Computed values

| Crystal | Symmetry | Case | Functional | Remark | Result | measured |
|---|---|---|---|---|---|---|
| Zn2Pt3O8 | P4332 | - | HSE06 | - | theoretical direct band gap 2.48 eV; theoretical energy gap including spin-orbit interaction 2.55 eV | - |
| Au3 Ba6 In1 | P2_1/m, No. 11 | neutral v_{In} center, In-rich | r²SCAN | - | unrelaxed formation energy E_f 1.16 eV | - |
| Cr1 Nb6 O4 | P4/mmm, No. 123 | double counting: following, bands: pbesol, kelvin: 600 | PBEsol+DMFT at 600 K, paramagnetic | - | paramagnetic DMFT band gap 0.0 eV; maximum single-axis long-lived local moment of the paramagnetic phase from DMFT 2.07 μB; largest equal-time local moment along one axis in DMFT 2.84 μB | - |
| Co1 In1 La6 | C2/m, No. 12 | - | r²SCAN | - | ħω_p 2.33 eV; rms Fermi velocity ⟨v_F²⟩^(1/2) 2.69 ×10⁵ m/s; ρλ 26.3 ×10⁻¹⁶ Ω m²; minimum plasma frequency 2.20 eV; largest principal value of ω_p 2.51 eV; resistivity scaling figure of merit ρλ for the best axis 22.9 ×10⁻¹⁶ Ω m² | - |
| CaSi in contact with Si(001), with interfacial Mo | - | - | r²SCAN with HSE06 band edges | this method failed its lab check | n-type SBH 0.66 eV; p-type SBH 0.46 eV | - |
| Hf1 Pt1 Zn2(1 1 0) | Cmcm, No. 63 | - | r²SCAN | - | workfunction 3.8 eV | - |
| C9H8Cl3NO2 | P-1, No. 2 | - | r²SCAN+rVV10 | - | hole mass along an axis tilted 13° from [011] 4.7 m_0; hole effective mass at 3° from the a* axis 17 m_0; hole effective mass at 14° from the b axis 37 m_0 | - |
| Ni2 Sn1 Tb2 | Immm, No. 71 | - | r²SCAN | - | spectral reflectance R(λ) at 450 nm 49 %; spectral reflectance R(λ) at 550 nm 54 %; spectral reflectance R(λ) at 633 nm 55 %; spectral reflectance R(λ) at 650 nm 55 % | - |
| Mo7 Ti1 | P4/mmm, No. 123 | -1% biaxial strain in the (001) plane | r²SCAN | - | a-axis lattice constant 4.404 Å; lattice parameter c 6.352 Å; density ρ 9.699 g cm⁻³; mean distance to the closest neighbouring atom 2.712 Å; shortest center-to-vertex distance in the Mo coordination polyhedron 2.710 Å; longest center-to-vertex distance in the Mo coordination polyhedron 2.720 Å | - |
| Mn3 O8 W1 | P2, No. 3 | - | GGA-PBEsol | not the ground state; doubtful: the average over energy may be far from the value at the Fermi level itself, and can even change the other way | density of states within about 0.4 eV of the Fermi energy 0.385 states/eV per atom; spin polarization near the Fermi level 30.77 % | - |
| S1 Sn3 Te4 Y8 | R-3m, No. 166 | - | r²SCAN+rVV10 | - | spectral reflectance R(λ) at 450 nm 33 %; spectral reflectance R(λ) at 550 nm 36 %; spectral reflectance R(λ) at 633 nm 36 %; spectral reflectance R(λ) at 650 nm 36 % | - |
| trigonal Se | P3121 | +1.5% shear strain between [0001] and [1-100] | LDA | - | theoretical direct gap E_g,dir 1.384 eV | unstrained Se (P3221): smallest direct gap 1.95 eV (at an unstated temperature) |
| O25 Ta9 V1 | I-4, No. 82 | - | GW (G0W0@r²SCAN) | - | theoretical direct band gap 4.62 eV; QP weight at the VBM 0.74; Z factor at the conduction band edge 0.77; theoretical energy gap including spin-orbit interaction 4.40 eV; theoretical minimum direct band gap with spin-orbit coupling 4.61 eV | - |
| Al2 Ga1 Hf3 Ir2 Ni1 | Amm2, No. 38 | - | r²SCAN | - | unscreened Drude plasma energy 2.03 eV; smallest eigenvalue of the unscreened plasma frequency tensor 1.05 eV; lowest plasmon energy 17.54 eV; solar absorptance of an opaque sample 46 %; VLT (10 nm film) 23 %; width of the photon-energy range with hyperbolic dispersion 0.00 eV | - |
| Ba2 Cd1 Cl6 | P2_1/c, No. 14 | - | r²SCAN+rVV10 | - | m_e* 0.67 m_0 | - |
| Mo1 Nb2 S8 Ta1 | Pmm2, No. 25 | +1% uniaxial strain along [100] | r²SCAN+D3(BJ) | - | a-axis lattice constant 3.325 Å; b-axis lattice constant 12.19 Å; lattice parameter c 5.692 Å; density ρ 5.175 g cm⁻³; mean distance to the closest neighbouring atom 2.445 Å; shortest center-to-vertex distance in the S coordination polyhedron 2.422 Å | - |
| C2 Hf7 N2 Zr1 | C2, No. 5 | - | r²SCAN | - | density of states within about 0.4 eV of the Fermi energy 0.405 states/eV per atom; mixing enthalpy with respect to I-4m2 Zr4CN and I-4m2 Hf4CN -3.070 meV per atom | - |
| Ba2 Ga3 Pt4 Sc1 | P-4m2, No. 115 | - | r²SCAN | - | shortest Pt–Ga bond length 2.55 Å; shortest Sc–Pt bond length 2.69 Å; shortest Ba–Ga bond length 3.41 Å | - |
| Bi2 Ni1 Zr4 | I4/mcm, No. 140 | - | r²SCAN | - | ε_1 at 633 nm 4.1; ε_2 at 633 nm 16 | - |
| Al8 Fe4 Mg1 | I4/mmm, No. 139 | - | r²SCAN | - | electric field gradient V_zz at Mg 0.52 ×10²¹ V/m²; magnesium electric field gradient (EFG) asymmetry parameter 0.00; Mg quadrupolar coupling constant C_Q (absolute value) 2.51 MHz; highest pure quadrupole resonance frequency of magnesium 0.754 MHz; electric field gradient V_zz at Fe -3.25 ×10²¹ V/m²; iron electric field gradient (EFG) asymmetry parameter 0.17 | - |
| C12H14Cl2N2OSZn | P-1, No. 2 | - | r²SCAN+rVV10 | - | average QTAIM charge of N -1.34 e; average QTAIM charge of H 0.10 e; average QTAIM charge of Zn 1.26 e; average QTAIM charge of C 0.13 e; average QTAIM charge of O -1.33 e; average QTAIM charge of S 1.24 e | - |
| Na1 Zn5 | P6/mmm, No. 191 | - | r²SCAN | - | ħω_p 6.43 eV; rms Fermi velocity ⟨v_F²⟩^(1/2) 10.6 ×10⁵ m/s; ρλ 13.3 ×10⁻¹⁶ Ω m²; minimum plasma frequency 6.06 eV; largest principal value of ω_p 7.12 eV; resistivity scaling figure of merit ρλ for the best axis 11.6 ×10⁻¹⁶ Ω m² | - |
| Ti3Al7 | C2/m | -2.4% biaxial strain in the (001) plane | r²SCAN | - | density of states within about 0.2 eV of the Fermi energy 0.439 states/eV per atom; E(ε) − E(0) 15.68 meV per atom; average in-plane stress (tensile positive) -6.678 GPa | - |
| LaSc5Al3 | P63/mcm | - | r²SCAN | - | Fermi-level DOS projected onto La 5d orbitals (per eV per La atom) 1.08; Fermi-level DOS projected onto La 4f orbitals (per eV per La atom) 0.18; Fermi-level DOS projected onto Sc 3d orbitals (per eV per Sc atom) 1.24; Fermi-level DOS projected onto Al 3p orbitals (per eV per Al atom) 0.27 | - |